Calculated properties

Formula & Symmetry & Method & Volume per atom [Å3/atom] & observed \\
\hline
K2MnF5·H2O & P21/m & r2SCAN+U & 13 & volume 13.51 Å³/atom (diffraction) \\